We ran DFT (r2SCAN) on triclinic RbAgCrO4 (P1, no. 1) and found that its volume per atom is 17 A^3/atom. We ran r2SCAN+U on orthorhombic KInTi2O6 (Pmc21, no. 26) and found that its volume per atom is 11 A^3/atom. When a sheet of SnPS3 (R-3) (2 layers) is calculated with rev-vdW-DF2, the cleavage energy E_cl is 0.3 J/m². We ran DFT (r2SCAN) on orthorhombic Mg2NbBO6 (Pnma, no. 62) and found that its heat of formation is -2.9 eV per atom. When cubic Na4Tl9Bi3 (Pm-3m, no. 221) is calculated with DFT (r2SCAN), the volume per atom is 30 A^3/atom. When hexagonal KSrAu2Sb2 (P-6m2, no. 187) is calculated with DFT (PBEsol), the phonon-limited electrical resistivity at 300 K in the lowest-resistivity direction is 22.73 micro-ohm cm, the ratio of the largest to the smallest principal resistivity is 8.40, the Ziman resistivity ρ_e-ph at T = 77 K is 7.12 micro-ohm cm, the phonon-limited TCR at 300 K is 0.34 % per K, the electron mean free time in the Drude model at 300 K is 11.8 fs and the plasma frequency (PBEsol) is 3.59 eV. When hexagonal TlTaSe2 (P63/mmc, no. 194) (wavelength: 633, thickness: 200) is calculated with PBEsol, for the best-conducting or the mean polarisation (remark: above a zero of ε1 at 1.38 eV that is too damped to count), the energy of the lowest-lying plasmon mode for the most conducting or the mean polarization is 18.60 eV. We ran r2SCAN+rVV10 on orthorhombic In(OH)F2 (Pnma, no. 62) and found that its heat of formation is -2.2 eV per atom. We ran DFT (r2SCAN) on BaAgCu3S3 (Cmcm) and found that its volume per atom is 19 A^3/atom. We ran DFT (r2SCAN) on C15 LaRh2 (Fd-3m, no. 227) and found that its density ρ is 10.22 g/cc, its energy above the lowest-energy combination of other phases is -105 meV per atom, its atomization energy per atom is 5.67 eV per atom and its electronic density of states at the Fermi level N(E_F) is 0.41 per eV per atom. When ZB indium phosphide (-2.4% uniaxial strain along [111]) is calculated with DFT (PBE), the CBM effective mass is 0.04 mₑ. In experiments on unstrained InP (zincblende, F-43m), the electron mass is 0.077 m_e (300 K). We ran self-consistent phonons (a learned potential corrected by r2SCAN, on DFT's structure as the potential relaxed it when warm) on tetragonal cesium tantalate (P4mm, no. 99) (temperature: 300) and found that its static ω_min in the supercell (SCPH, r2SCAN-corrected ML potential, T = 300 K) is 34 cm-1, its static ω of the softest cell-doubling phonon (T = 300 K, SCPH, r²SCAN-corrected ML potential) is 42 cm-1, its static SCPH frequency of the lowest zone-center optical mode at 300 K using an r2SCAN-corrected MLIP is 75 cm-1, its static ω of the lowest optical phonon at Γ (if polar, T = 300 K, SCPH, r²SCAN-corrected ML potential) is 75 cm-1, its SCPH anharmonicity parameter σ at T = 300 K with an interatomic potential corrected to the r2SCAN level is 0.21 and its SCPH volume V at T = 300 K with an interatomic potential corrected to the r2SCAN level is 18.31 A^3/atom. When orthorhombic Y5Rh4C8Cl2 (Amm2, no. 38) is calculated with DFT (PBE), the volume per atom is 17 A^3/atom. We ran DFT (PBEsol) on Ruddlesden-Popper Sr2TiO4 (I4/mmm) (-0.5% uniaxial strain along [001]) and found that its volume per atom is 13 A^3/atom. Measurements on unstrained Sr2TiO4 (I4/mmm) find a volume of 13.58 Å³/atom (diffraction). When rhombohedral Cs2TiGe3O9 (R32, no. 155) is calculated with hybrid DFT (HSE06), the calculated bandgap energy is 5.2 eV. We ran hybrid DFT (HSE06) on tetragonal KLi2F3 (I4/mmm, no. 139) and found that its calculated bandgap energy is 9.5 eV.